With hybrid DFT (HSE06), we obtain for LaAs5 (P2_1/m) a calculated direct gap Eg^dir of 0.44 eV, a calculated energy gap including spin-orbit interaction of 0.44 eV and a calculated lowest direct energy gap with spin–orbit effects of 0.44 eV.
Calculations on Ca2ZnGa (Fm-3m) with DFT (r2SCAN) (remark: metallic, and in good metals electrons carry most of the heat) yield a K/G of 1.50, a longitudinal sound velocity vL of 4.55 km/s, a sound velocity vT (shear mode) of 2.70 km/s, a mean acoustic wave velocity of 2.99 km/s, a θ_Debye of 307 K and a minimum lattice contribution to the thermal conductivity of 0.66 W m-1 K-1.
With r²SCAN+rVV10, we obtain for RbTlOsCl6 (C2) an electron effective mass m* of 47.00 mₑ.
Calculations on CsSrMn2Br8 (P-3) with r²SCAN+U+rVV10 yield a magnitude of CQ(Sr) of 17.1 MHz, a highest-frequency Sr NQR line of 2.86 MHz, an EFG tensor eigenvalue Vzz for Mn of -0.98 ×10²¹ V/m², a Mn quadrupolar asymmetry parameter ηQ of 0.00, a magnitude of CQ(Mn) of 7.83 MHz and a highest-frequency Mn NQR line of 2.35 MHz.
With DFT (r2SCAN), we obtain for Cs3NbF6 (P-1) a saturation magnetization of 0.10 T.
With a fit to the RPA's screening (on r²SCAN's bands), we obtain for Al3O3N (R-3m) an inverse screening length of 1.47 Å⁻¹.
With r²SCAN with HSE06 band edges, we obtain for a P dopant on a Si site in monoclinic barium disilicate (Wyckoff site 8f, x = 0.07, y = 0.11, z = 0.77, optimal growth conditions for forming this defect) a formation energy in the +1 charge state with the Fermi level at the valence band maximum of -2.68 eV and a formation energy in the -1 charge state with the Fermi level at the valence band maximum of 7.34 eV.
Calculations on Li2RuIrNi2Ga2 (P-4m2) (m/n superlattice, m = 1, n = 1) with WC yield a DOS within ~0.4 eV of EF of 0.691 states/eV per atom.
With r²SCAN+rVV10, we obtain for the 119Sn Mössbauer spectrum of BaCu2SnSe4 (barium copper tin selenide) (Ama2) a chemical isomer shift of tin relative to SnO2 or CaSnO3 of 1.80 mm/s, a nuclear quadrupole splitting of Sn of 0.32 mm/s, an EFG tensor eigenvalue Vzz for Sn of -3.77 ×10²¹ V/m² and a Sn quadrupolar asymmetry parameter ηQ of 0.43.
With DFT (r2SCAN), we obtain for Yb2Ni21B6 (Fm-3m) a cell volume per atom of 10.1 Å^3/atom.
With DFT (r2SCAN), we obtain for Cu5Au2Al2 (C2/m) a Cu 3d partial density of states at the Fermi level per eV per Cu atom of 0.090, an Au 5d partial density of states at the Fermi level per eV per Au atom of 0.093 and an Al 3p partial density of states at the Fermi level per eV per Al atom of 0.44.
With r²SCAN+U, we obtain for CsCr(CO3)2 (R-3) (at a temperature of 600 K) a phononic part of the thermal conductivity of 1.7 W m-1 K-1, a κ_lat without phonon-isotope scattering of 1.7 W m-1 K-1, a lattice thermal conductivity κL for 100 nm grains of 1.5 W m-1 K-1, a phononic thermal diffusivity of 0.69 mm²/s, a constant-volume volumetric heat capacity ρc_v of 2.48 MJ/(m³ K) and a mode-heat-capacity-weighted average anharmonic linewidth as a percentage of frequency of 4.7.
With r²SCAN+U+rVV10, we obtain for Cs3Tl3CrBr8 (C2/m) a nearest-neighbour bond length d(Cr–Br) of 2.60 Å, a nearest-neighbour bond length d(Tl–Br) of 3.28 Å and a nearest-neighbour bond length d(Cs–Br) of 3.50 Å.
Calculations on MoNiPt2 (I4/mmm) with DFT (r2SCAN) yield a total magnetic moment per atom of 0.09 μB per atom.
With DFT (r2SCAN), we obtain for CrAu3 (Pm-3m) a wavenumber of the lowest-lying optical phonon at the Brillouin zone centre (negative if imaginary) of 80.06 cm⁻¹.
Calculations on Ti4GaAs (P4/mcc) with DFT (r2SCAN) yield a Ti 3d partial density of states at the Fermi level per eV per Ti atom of 0.60, a Ga 4s partial density of states at the Fermi level per eV per Ga atom of 0.010, a Ga 4p partial density of states at the Fermi level per eV per Ga atom of 0.15, an As 4s partial density of states at the Fermi level per eV per As atom of 0.010 and an As 4p partial density of states at the Fermi level per eV per As atom of 0.076.
Calculations on Mg9Ge5 (R-3) with DFT (r2SCAN) yield a mean atoms-in-molecules (AIM) charge on Mg of 1.54 e and a mean atoms-in-molecules (AIM) charge on Ge of -2.77 e.
With DFT (r2SCAN), we obtain for CsYZnO3 (Cmcm) an energy offset between the first and second valence bands of 0.00 eV.
Calculations on Co7Ir3 (Amm2) with DFT (r2SCAN) yield a saturation magnetization of 1.45 T and a Fermi-level spin polarization of -50 %.
Calculations on HgPtO2 (R-3m) with DFT (r2SCAN) yield an avg. Bader vol. (Hg) of 28.4 Å3, an avg. Bader vol. (Pt) of 14.0 Å3 and an avg. Bader vol. (O) of 11.6 Å3.
Calculations on RbSrInO3 (Cmcm) with r²SCAN shifted to the HSE06 gap yield an energy at which direct absorption first reaches 1 per micrometre of 3.83 eV, a calculated blueshift of the absorption onset from the bandgap of 0.28 eV, an energy at which direct absorption first reaches 10 per micrometre of 4.56 eV, a direct absorption coefficient at 589 nm of 0.00 per μm and an ideal solar conversion efficiency of a 0.5 micron thick PV cell without phonon-assisted absorption of 0.3 %.
Calculations on ScAuGe (F-43m) with hybrid DFT (HSE06) yield a calculated direct gap Eg^dir of 1.26 eV, a calculated energy gap including spin-orbit interaction of 0.34 eV and a calculated lowest direct energy gap with spin–orbit effects of 1.06 eV.
Calculations on amorphous P13Sb8S79 with r²SCAN+rVV10 (remark: a learned potential made the glass; this method failed its lab check; its conductivities tend to be low) yield a κAF at 100 K of 0.142 W m-1 K-1, a κAF at 150 K of 0.154 W m-1 K-1, a κAF at 200 K of 0.159 W m-1 K-1, a κAF at 250 K of 0.163 W m-1 K-1, a κAF at 400 K of 0.167 W m-1 K-1 and a κAF at 500 K of 0.168 W m-1 K-1.
Calculations on Zr2Se (P63/mmc) with PET-MAD-S 1.6 (machine-learned potential) yield a cell volume per atom of 22.1 Å^3/atom. Measurements on Zr2Se (Pnnm) find a volume of 19.98 Å³/atom (diffraction).